HfZr2Cu (space group P4/mmm) by WC → volume 19 Å3/atom
Ca2ScAg2 (space group P4/mbm) by r2SCAN → Ag–Ag nearest-neighbor distance 2.83 angstrom, first-neighbor distance r(Sc–Ag) 3.00 angstrom, first-neighbor distance r(Ca–Ag) 3.10 angstrom
CaRhGa5 (space group P4/mmm) by r2SCAN → Rh 4d orbital occupancy per atom 8.4, band center ε_4d − E_F of occupied Rh states -3.01 eV, Ga 4s orbital occupancy per atom 1.2, band center ε_4s − E_F of occupied Ga states -6.21 eV, Ga 4p orbital occupancy per atom 2.1, band center ε_4p − E_F of occupied Ga states -3.28 eV
CuCdInS3 (space group Cm) by PBEsol → bulk modulus B 70 GPa
RbPu2Br7 (space group Cmmm) by r²SCAN+rVV10 shifted to the HSE06 gap → direct absorption edge (α = 1 μm⁻¹) 3.11 eV, calculated onset–gap separation (E_onset − E_gap) 0.11 eV, direct absorption edge (α = 10 μm⁻¹) 4.45 eV, direct absorption coefficient at 589 nm 0.00 per μm, photovoltaic efficiency limit of a 0.5 μm film from direct optical transitions 2.7 %
TlPm(SO4)2 (space group C2/m) by HSE06 (remark: 4f levels left out) → calculated band gap E_g 6.7 eV
Heusler Ru2FeSn by r2SCAN → volume 15 Å3/atom; vs measured: volume 14.91 Å³/atom (diffraction)
Hf2AlSi3 (space group Amm2) by r2SCAN → ρ × λ (worst axis) 34.2 ×10⁻¹⁶ Ω m²
La3Bi5O12 (space group I-43m) by r2SCAN → static dielectric constant κ 19
NaMoCl6 (space group R-3) by LDA (remark: doubtful: it includes the strain energy of another functional's geometry) → ΔH_f -1.2 eV/atom
Ca2HfSnO6 (space group P2_1/c), temperature: 600 K by r2SCAN → lattice thermal conductivity along the a axis 3.1 W/(m·K), κ_L along b 3.0 W/(m·K), lattice thermal conductivity along [001] 3.1 W/(m·K)
MgSbF5 (space group P21/c) by r2SCAN → E_above_hull 39 meV/atom, cohesive energy 4.26 eV/atom, mass per unit volume 4.17 g/cc, SOC-corrected formation energy -3.015 eV/atom
monoclinic Ga2O3, C–S complex (C_O–S_O) by r2SCAN (remark: C_O–S_O(+4) may not be converged; the host may rearrange around C_O–S_O(+4)) → metastable (4+/5+) defect level above the top of the valence band 0.04 eV, metastable (3+/4+) defect level above the top of the valence band 0.58 eV
VNi2Ir (space group I-4m2) by r2SCAN → R(450 nm) 74 %, R(550 nm) 69 %, R(633 nm) 65 %, R(650 nm) 64 %
Ba3NiO4 (space group R-3c) by PBEsol → magnetic moment 0.2 Bohr magnetons per atom
Pnma Sr2Si(100) on Fm-3m SnTe(100) by r²SCAN+rVV10 → ideal work of separation 0.97 J/m2, shortest nearest-neighbor distance across the interface 2.66 angstrom, interfacial dipole energy -1.59 eV
Y5Mo2O12 (space group Pmn21) by r²SCAN+U (remark: without LO-TO splitting) → highest Γ-point phonon frequency 790 cm-1
La5AgSn2 (space group I4/mmm) by r2SCAN → La 5d orbital occupancy per atom 2.3, band center ε_5d − E_F of occupied La states -1.31 eV, La 4f orbital occupancy per atom 0.1, band center ε_4f − E_F of occupied La states -0.93 eV, Ag 4d orbital occupancy per atom 9.8, band center ε_4d − E_F of occupied Ag states -4.54 eV
Tl2WO4 (space group C222_1) by r²SCAN+rVV10 → formation energy with respect to competing phases 14 meV/atom
C6H11N7O4 (space group P-1) by r²SCAN+rVV10 → stiffness coefficient c45 -2.4 GPa, stiffness coefficient c46 -0.4 GPa, stiffness coefficient c56 -1.1 GPa
titanite-type CaSi2O5 (space group C2/c) by r²SCAN, Reuss's bound at 300 K → bulk modulus B 169 GPa; vs measured: bulk modulus 178.2 GPa (titanite structure, A2/a, isothermal, high-pressure phase, K' fixed at 4, high-pressure X-ray diffraction)
Hf8CrB18 (space group R-3m) by r2SCAN → magnetic moment 0.1 Bohr magnetons per atom
CsMgCuSe2 (space group Cmme) by HSE06 (remark: doubtful) → hole eff. mass (directional harmonic avg.) 1.009 m_0
ZnAl2O4 spinel by r2SCAN → bulk modulus B 213 GPa; vs measured: bulk modulus 209 GPa (gahnite, single crystal, adiabatic, natural crystal, ultrasonic)
Rb2NaFeF6 (space group Fm-3m) by r²SCAN+U → bulk modulus B 48 GPa
Tl(0001)/YB-terminated YB2(11−21) interface by r²SCAN+rVV10 → interfacial distance 2.10 angstrom
TlCeCoF6 (space group P-31c) by HSE06 → calculated band gap E_g 4.1 eV
CaLaMg4Ir2 (space group Amm2) by r2SCAN → Im ε_inter at ħω = 0.5 eV 61, Im ε_inter at ħω = 0.75 eV 52, Im ε_inter at ħω = 1 eV 28, Im ε_inter at ħω = 1.25 eV 22, Im ε_inter at ħω = 1.5 eV 20, Im ε_inter at ħω = 2 eV 14
FrLiMgTe2 (space group I-4m2) by r²SCAN+SOC → magnitude of the valence-band spin splitting 28 meV, spin-orbit-induced spin splitting in the conduction band 0.00 meV
Ba2InGa (space group P4/mmm) by r2SCAN → principal component of the electric field gradient at the barium site 0.31 ×10²¹ V/m², η_Q(Ba) 0.00, magnitude of the Ba quadrupole coupling constant 1.80 MHz, highest Ba NQR frequency 0.898 MHz, η_Q(In) 0.00
Cd0.357Mg0.643SiAs2 (space group I-42d), random alloy by HSE06 → calculated band gap E_g 1.8 eV
Hf6AlN (space group R-3) by r2SCAN → real part of the relative permittivity at 633 nm 0.22, imaginary permittivity ε″ at 633 nm 20